Computed values

CsLiPuCl6 [P-31c, no. 163]
functional: r2SCAN+rVV10
energy above the convex hull: 45 meV/atom
crystal binding energy relative to isolated atoms: 3.76 eV per atom
mass density: 3.32 g cm⁻³
formation energy per atom including spin-orbit coupling: -2.214 eV per atom

Pb3Bi2Te6 [P3112, no. 151], (10-13)-oriented surface
functional: r2SCAN+rVV10
surface energy γ: 0.40 J/m2

Hf2Al6Si [C2/m, no. 12]
functional: r²SCAN
imaginary part of the interband dielectric function at 0.5 eV: 77
imaginary part of the interband dielectric function at 0.75 eV: 57
imaginary part of the interband dielectric function at 1 eV: 52
imaginary part of the interband dielectric function at 1.25 eV: 50
imaginary part of the interband dielectric function at 1.5 eV: 40
imaginary part of the interband dielectric function at 2 eV: 29

Hf4Mn3Cu [Pmmm, no. 47]
functional: r²SCAN
DOS at the Fermi level: 1.05 per eV per atom

Rb4NpPu3O8 [R-3m, no. 166]
functional: r²SCAN
magnitude of ms(Np) with SOC: 3.17 Bohr magnetons
magnitude of ms(Pu) with SOC: 4.22 Bohr magnetons

La4Au2O9 [Pbcn]
functional: r²SCAN
heat of formation: -2.63 eV per atom

PtSeTe [P-3m1, no. 164], -1.5% uniaxial strain along [1-100]
functional: r²SCAN
DOS within ~0.2 eV of EF: 0.354 states/eV per atom

Co8Sn [I4/mmm]
functional: r²SCAN
calculated fundamental gap including spin–orbit effects: 0.00 eV

Zr6FeCu [I4/mmm]
functional: r²SCAN
mean Bader basin volume V_Bader of Zr: 19.8 Å³
mean Bader basin volume V_Bader of Fe: 20.2 Å³
mean Bader basin volume V_Bader of Cu: 19.0 Å³

Sr2Bi [I4/mmm, no. 139], (001)-oriented surface, terminated by Sr over Bi
functional: r2SCAN+rVV10
mean of the two principal surface stresses (tension positive): 0.7 N/m

Cs2ZrGe3O9 [P63/m]
functional: r²SCAN
energy above the convex hull: 0.0 meV/atom
crystal binding energy relative to isolated atoms: 5.28 eV per atom
mass density: 4.73 g cm⁻³

MoO3 [P31m]
functional: r2SCAN+rVV10
K0: 100 GPa

LaGeN2 [C2/c, no. 15]
functional: r²SCAN
mean Bader basin volume V_Bader of La: 20.7 Å³
mean Bader basin volume V_Bader of Ge: 13.1 Å³
mean Bader basin volume V_Bader of N: 15.2 Å³

Ca6Au2S [P21/c, no. 14]
functional: r²SCAN
atomic volume: 30.6 Å³ per atom

Ta4NbC4 [I4/m]
functional: r²SCAN
16 component of the elastic stiffness tensor in Voigt notation: 34.5 GPa

lithium antimonate [Pnna, no. 52]
functional: r²SCAN
atomic volume: 10.8 Å³ per atom
measured: volume 10.78 Å³/atom (diffraction)

Al2Ge2O7 [C2/c, no. 15], Si-for-Al substitution
functional: r2SCAN with HSE06 band edges
unpaired electron number in the q = +1 state: 0.00
unpaired electron number in the q = 0 state: 1
unpaired electron number in the q = -1 state: 0.00

MgTa2N4 [Cmcm, no. 63], (001)-oriented surface, terminated by half a plane of MgN over N, from the bulk band edges
functional: r²SCAN
E_vac − E_CBM: 5.15 eV

ordered NiGe0.125Si0.875 [P-1, no. 2]
functional: r²SCAN
24 component of the elastic stiffness tensor in Voigt notation: 0.1 GPa
25 component of the elastic stiffness tensor in Voigt notation: 0.1 GPa
26 component of the elastic stiffness tensor in Voigt notation: 2.3 GPa
34 component of the elastic stiffness tensor in Voigt notation: 0.0 GPa
35 component of the elastic stiffness tensor in Voigt notation: -0.1 GPa
36 component of the elastic stiffness tensor in Voigt notation: 12.9 GPa

SrCd2Sb2 [P-3m1, no. 164], conduction-band electrons
functional: HSE06 with spin–orbit coupling
peak thermoelectric power factor per relaxation time at 300 K: 6.8 ×10¹⁰ W/(m K² s)
peak thermoelectric power factor per relaxation time at 600 K: 24 ×10¹⁰ W/(m K² s)
peak thermoelectric power factor per relaxation time at 900 K: 46 ×10¹⁰ W/(m K² s)

LiAlTe2 [I-42d], Al on Li's site
functional: r2SCAN+rVV10 with HSE06 band edges
double donor level (+/2+) above Ev: 1.75 eV
double donor level (+/2+) below Ec: 1.33 eV
donor level (0/+) above Ev: 1.76 eV
donor level (0/+) below Ec: 1.32 eV
acceptor level (−/0) above Ev: 2.86 eV
acceptor level (−/0) below Ec: 0.22 eV

MnFeSi2 [P4/mmm, no. 123]
functional: r²SCAN
heat of formation: -0.21 eV per atom

Na6MgS4 [P63mc, no. 186], Li-for-Mg substitution
functional: r2SCAN with HSE06 band edges
acceptor level (−/0) above Ev: 1.23 eV
acceptor level (−/0) below Ec: 2.33 eV

Sc3As2Se [Immm, no. 71]
functional: r²SCAN
L*: 64
color coordinate a*: 0.00
color parameter b*: -3
C* value in CIELAB color space: 3